Crystal & Space group & System & Theory & Remark & Result & experimental value \\
\hline
PtSnS2Te2 & Pm, monoclinic & point defect As(Te) (next to 1 Pt and 2 Sn), substitution level 1/8 & r2SCAN+D3(BJ) & - & cell parameter a 5.893 Å; b 3.749 Å; lattice parameter c 6.610 Å; mean dopant-site bond length (CN = 3) 2.631 Å; volume change per atom -0.805 % & - \\
Sn3Pb4S7 & Cm, monoclinic & point defect As(S) (site 2 of 7), substitution level 1/21 & GGA-PBEsol & - & cell parameter a 7.119 Å; b 4.139 Å; lattice parameter c 23.64 Å; mean dopant-site bond length (CN = 6) 2.890 Å; volume change per atom -0.173 % & - \\
BiTaNa2O6 & R3, rhombohedral & - & r²SCAN & - & cell parameter a 5.572 Å; lattice parameter c 13.82 Å; ρ 7.133 g/cm^3; average nearest-neighbour interatomic distance 2.057 Å; shortest center-to-vertex distance in the Na coordination polyhedron 2.318 Å; first-shell Na bond distance (max.) 2.334 Å & - \\
epsilon-TeI4 & - & - & MS2 & - & cell parameter a 17.446 Å; lattice parameter c 12.075 Å & a = 16.12, c = 11.2 Å (tetragonal, X-ray diffraction) \\
Pd4La2As3Te & C222, orthorhombic & point defect Sn(As) (5-fold site), substitution level 1/9 & GGA-PBEsol & - & cell parameter a 6.455 Å; b 6.397 Å; lattice parameter c 9.870 Å; mean dopant-site bond length (CN = 5) 2.698 Å; volume change per atom 1.372 % & - \\
MgAl2O4 spinel & Fd-3m & Sr substituting for Mg, 1 in 8 & r²SCAN & - & cell parameter a 8.159 Å; mean dopant-site bond length (CN = 4) 2.189 Å; volume change per atom 2.783 % & - \\
MgCaSb & I4/mmm, tetragonal & -2% [001] uniaxial strain & r²SCAN & - & cell parameter a 4.475 Å; lattice parameter c 15.81 Å; ρ 3.904 g/cm^3; average nearest-neighbour interatomic distance 3.098 Å; shortest center-to-vertex distance in the Sb coordination polyhedron 3.062 Å; first-shell Sb bond distance (max.) 3.213 Å & - \\
ScHfNO2 & Imma & at 2.5 GPa & r²SCAN & - & cell parameter a 5.584 Å; b 8.013 Å; lattice parameter c 5.354 Å; ρ 7.470 g/cm^3; average nearest-neighbour interatomic distance 2.039 Å; mean distance between the scandium site and the 5 closest atoms 2.201 Å & - \\
NiTi2 & Fd-3m, cubic & point defect In(Ti) (6-fold site), substitution level 1/16 & r²SCAN & - & cell parameter a 11.30 Å; mean dopant-site bond length (CN = 6) 2.605 Å; volume change per atom 1.468 % & - \\
Pd3AuW2 & Pmm2, orthorhombic & +1.6% [001] uniaxial strain & r²SCAN & - & cell parameter a 2.770 Å; b 3.962 Å; lattice parameter c 8.377 Å; ρ 15.96 g/cm^3; average nearest-neighbour interatomic distance 2.740 Å; shortest center-to-vertex distance in the Pd coordination polyhedron 2.723 Å & - \\
SnPd2 & Pnma, orthorhombic & point defect Pb(Sn), substitution level 1/8 & r²SCAN & - & cell parameter a 5.720 Å; b 4.349 Å; lattice parameter c 8.181 Å; mean dopant-site bond length (CN = 10) 2.854 Å; volume change per atom 0.942 % & - \\
TaPbSe2 & P-6m2, hexagonal & - & vdW-DF-cx & - & cell parameter a 3.430 Å; lattice parameter c 9.372 Å & a = 3.44, c = 9.35 Å (diffraction) \\
AlRu2Ta3 & P4/mmm, tetragonal & - & r²SCAN & - & cell parameter a 2.987 Å; lattice parameter c 10.92 Å; ρ 13.16 g/cm^3; average nearest-neighbour interatomic distance 2.746 Å; shortest nearest-neighbor distance 2.642 Å & - \\
ordered Hf1.5Ti1.5CN2 & P4mm, tetragonal & - & r²SCAN & - & cell parameter a 3.120 Å; lattice parameter c 13.44 Å & - \\
CoCsS2 & Immm, orthorhombic & - & r²SCAN & - & cell parameter a 5.371 Å; b 7.185 Å; lattice parameter c 12.15 Å; ρ 3.627 g/cm^3; average nearest-neighbour interatomic distance 2.537 Å & - \\
SnY2C & P63/mmc, hexagonal & - & r²SCAN & - & cell parameter a 3.638 Å; lattice parameter c 15.70 Å; ρ 5.692 g/cm^3; average nearest-neighbour interatomic distance 2.702 Å; shortest center-to-vertex distance in the Sn coordination polyhedron 3.331 Å; first-shell Sn bond distance (max.) 3.638 Å & - \\
MoSn3S6Se2 & C2/m & - & r²SCAN & - & cell parameter a 12.77 Å; b 7.537 Å; lattice parameter c 7.314 Å; ρ 4.613 g/cm^3; average nearest-neighbour interatomic distance 2.521 Å; angle between the a and c axes of the conventional cell 124.8 deg & - \\
matlockite-type PbBrF & - & - & BLYP & it relaxed far from the starting structure & cell parameter a 4.179 Å; lattice parameter c 14.027 Å & a = 4.18, c = 7.59 Å (PbFCl type) \\
ordered ZnAl0.5Ga1.5O4 & R-3m, rhombohedral & - & r²SCAN & - & cell parameter a 5.862 Å; lattice parameter c 14.24 Å; ρ 5.817 g/cm^3; average nearest-neighbour interatomic distance 1.947 Å & - \\
NiO2 & - & sheet, two layers, turned 180°, O over Ni & HSE06+D3 & - & cell parameter a 2.757 Å; average nearest-neighbour interatomic distance 1.846 Å; height difference Δz between the highest and lowest atoms 6.480 Å; distance between the centres of the two layers 4.610 Å & - \\
HfRhP & Pnma & +1.5% biaxial strain in the (001) plane & r²SCAN & - & cell parameter a 6.549 Å; b 3.824 Å; lattice parameter c 7.296 Å; ρ 11.35 g/cm^3; average nearest-neighbour interatomic distance 2.501 Å; shortest center-to-vertex distance in the Rh coordination polyhedron 2.413 Å & - \\
double perovskite CrCa2SbO6 & - & - & r²SCAN & - & cell parameter a 5.402 Å; b 5.515 Å; lattice parameter c 9.380 Å; ρ 5.072 g/cm^3; average nearest-neighbour interatomic distance 2.051 Å; angle between the a and c axes of the conventional cell 124.9 deg & - \\
InGa2TeSe2 & P3m1 & at 2 GPa & HSE06+D3 & - & cell parameter a 3.903 Å; lattice parameter c 24.12 Å; ρ 5.633 g/cm^3; average nearest-neighbour interatomic distance 2.545 Å; shortest center-to-vertex distance in the Se coordination polyhedron 2.493 Å; first-shell Se bond distance (max.) 2.602 Å & - \\
Ti2CuSb3 & P-4m2, tetragonal & - & r²SCAN & - & cell parameter a 3.790 Å; lattice parameter c 8.253 Å & a = 3.924, c = 8.645 Å (diffraction) \\
wurtzite GaP & - & - & r²SCAN & - & cell parameter a 3.841 Å; lattice parameter c 6.336 Å & GaP (P63mc): a = 3.842, c = 6.335 Å (nanostructure, synchrotron X-ray diffraction) \\
chernovite (YAsO4) & - & - & RPBE & - & cell parameter a 7.234 Å; lattice parameter c 6.378 Å & a = 7.039, c = 6.272 Å (chernovite, single crystal) \\
Ga6InP7 & R3m, rhombohedral & - & HSE & - & cell parameter a 3.906 Å; lattice parameter c 67.17 Å; ρ 4.210 g/cm^3; average nearest-neighbour interatomic distance 2.375 Å; shortest center-to-vertex distance in the In coordination polyhedron 2.471 Å; first-shell In bond distance (max.) 2.545 Å & - \\
GaZnAsS & R3m, rhombohedral & - & r²SCAN & - & cell parameter a 3.921 Å; lattice parameter c 19.16 Å; ρ 4.727 g/cm^3; average nearest-neighbour interatomic distance 2.376 Å; shortest center-to-vertex distance in the As coordination polyhedron 2.406 Å; first-shell As bond distance (max.) 2.427 Å & - \\
Zn2AgKF6 & P4/mmm, tetragonal & - & HSE & - & cell parameter a 4.064 Å; lattice parameter c 8.124 Å; ρ 4.848 g/cm^3; average nearest-neighbour interatomic distance 2.194 Å & - \\
Bi7O5F11 & C2, monoclinic & - & vdW-DF3-opt2 & - & cell parameter a 13.509 Å; b 5.548 Å; lattice parameter c 9.212 Å; lattice angle β 95.83 deg & a = 13.524, b = 5.529, c = 9.189 Å (293 K, powder X-ray diffraction, on the paper's own axes) \\
GaOsO4 & P21/c, monoclinic & - & r²SCAN & - & cell parameter a 5.461 Å; b 4.512 Å; lattice parameter c 5.476 Å; ρ 8.581 g/cm^3; average nearest-neighbour interatomic distance 1.938 Å; angle between the a and c axes of the conventional cell 111.7 deg & - \\
CaAlSiN3 & Cc & - & PBE+D3 & - & cell parameter a 9.846 Å; b 5.649 Å; lattice parameter c 5.033 Å; lattice angle β 90.15 deg & - \\